DFT results

| Crystal | Symmetry | Functional | Remark | Cell volume per atom [Å³/atom] | measured |
|---|---|---|---|---|---|
| ScCl3 (scandium(III) chloride) | R-3 | PBE0 | - | 30.5 | volume 26.11 Å³/atom (293 K, diffraction) |
| CO2 | P42/mnm | r2SCAN+rVV10 | doubtful | 13.5 | CO2 (Pa-3): volume 14.82 Å³/atom (150 K, diffraction) |